Simulation summary

Calculations on Ba2CuF7 [C2/c] with HSE06 yield a calculated minimum direct band gap of 2.95 eV and a calculated band-gap energy (incl. SOC) of 2.93 eV.
With HSE06+D3, we obtain for LiAgGa2Se4 [I-4] a calculated minimum direct band gap of 2.51 eV, a density ρ of 5.14 g cm⁻³ and a decomposition energy ΔEd (compound minus competing phases) of -1 meV/atom. In experiments on Li0.5Ag0.5GaSe2 (alloy, I-42d), the band gap is 2.2 eV.
Calculations on LuAg2ScO4 [P-3m1] with HSE06 yield a calculated minimum direct band gap of 4.09 eV and a calculated band-gap energy (incl. SOC) of 3.49 eV.
With HSE06, we obtain for CsGd2CuTeS3 [Cmcm] a calculated minimum direct band gap of 2.32 eV and a calculated band-gap energy (incl. SOC) of 2.10 eV.
With r2SCAN+rVV10, we obtain for LaTiSbS6 [Cmc21] a calculated minimum direct band gap of 0.67 eV.
With r²SCAN, we obtain for Cu2RuO5 [C2/m] a calculated minimum direct band gap of 0.10 eV.
With r2SCAN+rVV10, we obtain for C16H12CuN8 [C2/c] a calculated minimum direct band gap of 1.81 eV.
Calculations on GeSe [Pmc21] with HSE06 yield a calculated minimum direct band gap of 0.45 eV and a calculated band-gap energy (incl. SOC) of 0.43 eV. In the lab, GeSe (Pnma) shows a smallest direct gap of 1.15 eV (single crystal, room-temperature absorption) and a band gap of 1.0 eV (single crystal, optical absorption).